DFT results

| formula | space group | case | method | remark | result | measured |
|---|---|---|---|---|---|---|
| Ca4GeP | P4/mmm | - | DFT (r2SCAN) | - | principal EFG component Vzz at the Ca site -1.01 ×10²¹ V/m²; asymmetry parameter of the electric field gradient at Ca 0.73; magnitude of the Ca quadrupole coupling constant 0.998 MHz; highest Ca NQR frequency 0.202 MHz; principal EFG component Vzz at the Ge site 0.99 ×10²¹ V/m²; asymmetry parameter of the electric field gradient at Ge 0.00 | - |
| Lu0.5Gd1.5O3 | Ia-3 | chemically disordered alloy | DFT (r2SCAN) | - | mean nearest-neighbour Lu–O distance 2.25 Å; mean nearest-neighbour Gd–O distance 2.32 Å | - |
| Cs2PbZnO4 | I-4 | - | DFT (r2SCAN) | - | E_hull 48 meV/atom; cohesive energy 3.50 eV atom⁻¹; density ρ 6.19 g/cm3; E_form (SOC) -1.353 eV atom⁻¹ | - |
| AlGa2N2P | Imm2 | (100) biaxial strain, ε = +1.5% | DFT-PBEsol | - | frequency of the lowest Γ-point optical mode (negative values denote imaginary frequencies) 150.4 cm^-1 | - |
| Mg2HfO4 | Fd-3m | at 16 GPa | PET-MAD-S 1.6 (machine-learned potential) | - | κl,avg (300 K) 24.99 W m⁻¹ K⁻¹; directionally averaged lattice thermal conductivity at 300 K without isotope scattering 25.55 W m⁻¹ K⁻¹ | - |
| Ag3Se4TiTl | P-43m | - | r²SCAN+rVV10 | - | titanium 3d band centre (filled states only, valence band top at zero) -2.32 eV; number of electrons in occupied 4p states per Se atom 4.7; selenium 4p band centre (filled states only, valence band top at zero) -2.80 eV | - |
| ZrMoC | P31m | - | HSE12 | - | DOS within ~0.2 eV of EF 0.344 states/eV per atom | - |
| MoH5C9O3F3 | P1 | - | r²SCAN+rVV10 | - | volume 11.5 Å³/atom | volume 12.06 Å³/atom (123 K, diffraction) |
| Ba2BiGaPd6 | C2/m | - | DFT (r2SCAN) | - | average QTAIM atomic volume of Ba 27.4 Å^3; average QTAIM atomic volume of Pd 22.7 Å^3; average QTAIM atomic volume of Ga 15.8 Å^3; average QTAIM atomic volume of Bi 28.8 Å^3 | - |
| sodium indate (NaInO2) | R-3m | - | DFT (r2SCAN) | - | Fröhlich coupling constant α for electrons 1.41; electron polaron binding energy Ep 94 meV; electron-polaron mass m_pol 0.39 mₑ; dimensionless Fröhlich hole–phonon coupling constant 4.84; hole polaron stabilization energy 338 meV; h⁺ polaron eff. mass 16 mₑ | - |
| ClF6K | R-3 | - | DFT-PBEsol | doubtful: two programs disagree under PBEsol | frequency of the lowest Γ-point optical mode (negative values denote imaginary frequencies) 36.20 cm^-1 | - |
| As2Sb | C2/m | - | r²SCAN+rVV10 | - | bulk modulus B 40 GPa | - |
| Ag5HgO6Sb | P-31c | - | DFT (r2SCAN) | - | magnitude of the O quadrupole coupling constant 4.30 MHz; highest O NQR frequency 1.28 MHz | - |
| AgCu2PSe4 | I-42m | - | DFT (r2SCAN) | - | Fröhlich coupling constant α for electrons 0.095; electron polaron binding energy Ep 2.1 meV; electron-polaron mass m_pol 0.096 mₑ; dimensionless Fröhlich hole–phonon coupling constant 0.184; hole polaron stabilization energy 4.1 meV; mean LO phonon frequency ωLO 23 meV | - |
| C12H9I2N3Pb | Cc | - | r²SCAN+rVV10 | - | number of electrons in occupied 6s states per Pb atom 1.9; lead 6s band centre (filled states only, valence band top at zero) -6.81 eV; number of electrons in occupied 6p states per Pb atom 1.4; lead 6p band centre (filled states only, valence band top at zero) -3.21 eV; number of electrons in occupied 2p states per C atom 2.6; carbon 2p band centre (filled states only, valence band top at zero) -5.76 eV | - |
| Ga3Br5 | R3 | - | r²SCAN+rVV10 | - | volume 32.6 Å³/atom | - |